When NiPt (space group P2/m) is calculated with DFT-PBEsol, the electronic DOS in a window of about ±0.4 eV centered on the Fermi energy is 1.483 states/eV per atom, the DOS spin polarization near E_F is -39.81 % and the highest spin moment of any atom is 0.745 μB. Experimentally, Ni0.5Pt0.5 (alloy, Fm-3m) has an ordered moment of 0.28 μB (for Ni, magnetic diffuse neutron scattering).

We ran DFT (LDA) on Ca₂BN₂H (space group R3̄m) (remark: doubtful) and found that its harmonic average of the effective mass of holes over crystal directions is 6.293 m_0.

When MoSc₂O₆ (space group P4₂/mnm) is calculated with PBE0, the V/N is 12 Å^3/atom.

We ran DFT-r2SCAN on YF3 (space group Cmcm) (at 300 K) and found that its third-order force as a percentage of the second-order force for classical thermal displacements is 15, its 4ph percentage of the scattering rate of heat-carrying modes is 4 and its wave-like tunneling share of κ_L in percent is 6.

We ran DFT-r2SCAN on RbPuO₅P (space group C2/c) and found that its energy above the ground-state hull is 67 meV per atom, its cohesive energy is 5.52 eV per atom, its mass per unit volume is 5.76 g/cc and its SOC-corrected formation energy is -2.840 eV per atom.

We ran r²SCAN+rVV10 on KMgAsI6 (space group P312) and found that its m_h* (ab plane) is 4.5 m_0 and its m*_h,∥c is 7.2 m_0.

We ran DFT-r2SCAN on Ir₃ErB₂ (space group P6/mmm) and found that its ρλ product along the least favorable axis is 25.2 ×10⁻¹⁶ Ω m².

When an oxygen-site vacancy in C₁₆H₁₅NO₃S₂ (space group P1̄) (2i position, fractional coordinates 0.31, 0.59, 0.28) is calculated with r²SCAN+rVV10 with HSE06 band edges, the number of unpaired electrons in the 0 charge state is 0.00 and the number of unpaired electrons in the -1 charge state is 1.

When Cu₂SmLiP₂ (space group P3̄m1) is calculated with r²SCAN with spin–orbit coupling (remark: The undoped crystal's own electrons and holes change the coefficient by 10 μV/K or more up to 10²¹ per cm³ at 300 K, up to 10²¹ at 600 K and up to 10²¹ at 900 K, and the second set's often at heavier doping and lower temperature too. Those values, of which some even have their sign reversed, hang on the overlap, and on giving electrons and holes the same relaxation time. r2SCAN can close a real gap. In the DFT code and without spin-orbit coupling, HSE06 gives these bands no gap), the intrinsic Seebeck coefficient at 300 K is -4 uV/K, the intrinsic Seebeck coefficient at 600 K is -6 uV/K and the intrinsic Seebeck coefficient at 900 K is -5 uV/K.

We ran r²SCAN+U on Mn₂Fe₃TiP₆O₂₄ (space group P1) and found that its V/N is 12 Å^3/atom.

We ran r²SCAN+rVV10 on LiPd(101̄0) on Cu₂ZnSiTe₄(001) and found that its d_min (film–substrate) is 2.59 Å and its interface dipole Δ is -0.42 eV.

When TiSrP₂O₈ (space group P3̄) is calculated with HISS+SOC, the incompressibility is 47 GPa.